Formula & Symmetry & Case & Method & Remark & Result & measured \\
\hline
KCrF3 & Pnma & - & r2SCAN & - & max. atomic moment 3.08 Bohr magnetons; magnetisation μ0M 0.00 T; lowest energy among non-FM spin configurations, referenced to FM -5 meV per magnetic atom & KCrF3 (monoclinic perovskite (I112/m), C2/m): ordered moment = 3.34 μB (for Cr, 10 K, neutron powder diffraction) \\
AgScSSe & Cm, No. 8 & - & r2SCAN & - & distance from silver to the closest atom in its first coordination shell 2.660 angstrom; largest Ag–ligand distance in the first coordination shell 2.883 angstrom & - \\
Mo6W3Nb2 & C2/m, No. 12 & - & r2SCAN & - & g(EF) 0.48 per eV per atom & - \\
V3CsO8 & P2_1/m, No. 11 & - & r2SCAN & - & single-crystal elastic constant C11 85.5 GPa; single-crystal elastic constant C12 33.9 GPa; single-crystal elastic constant C13 12.1 GPa; single-crystal elastic constant C22 65.3 GPa; single-crystal elastic constant C23 8.5 GPa; single-crystal elastic constant C33 51.8 GPa & - \\
GaSb/In0.9375Ga0.0625As0.375P0.625 on GaSb(001) & - & - & HSE06+SOC & - & conduction band offset of In0.9375Ga0.0625As0.375P0.625 with respect to GaSb -0.583 eV; valence band offset of GaSb with respect to In0.9375Ga0.0625As0.375P0.625 0.642 eV; computed band gap of GaSb 0.589 eV; computed band gap of In0.9375Ga0.0625As0.375P0.625 0.648 eV & - \\
NaNbO3/La0.5Bi0.5Al0.5Lu0.5O3 on NaNbO3(001) & - & - & a dielectric-dependent hybrid+SOC & this method failed a lab check: barrier for electrons & conduction band offset of La0.5Bi0.5Al0.5Lu0.5O3 with respect to NaNbO3 0.988 eV & - \\
Ta(110)/Pt-terminated PtCoO2(0001) stack & - & - & r2SCAN+rVV10 & this method failed its lab check & reversible work per unit area to separate the interface into two free surfaces 7.51 J m-2; interfacial work of adhesion (bounded above by 2γ of the metal) 5.72 J m-2; equilibrium contact angle 0 deg & - \\
CoEr6Br10 & P-1, No. 2 & (011) surface, Br termination above Br (out of ErBr), Br, Er (out of ErBr), Er and ErBr, from the bulk band edges & r2SCAN+rVV10 & 4f levels left out & surface ionisation energy 4.10 eV & - \\
RuO3 & R-3c, No. 167 & - & r2SCAN & the magnetic order is undecided & max. atomic moment 0.58 Bohr magnetons; magnetisation μ0M 0.00 T; absolute value of the spin polarization at EF 0.00 %; lowest energy among non-FM spin configurations, referenced to FM -1 meV per magnetic atom & - \\
PtLi2Sb & F-43m, No. 216 & - & HSE06 & - & E_f -0.79 eV per atom & - \\
AlCuAu & P3m1, No. 156 & - & PBEsol & - & cell volume per atom 14.4 Å³ per atom & - \\
Y4Pt5Zn & C2/m & - & r2SCAN & - & ρλ product along the least favorable axis 31.2 ×10⁻¹⁶ Ω m² & - \\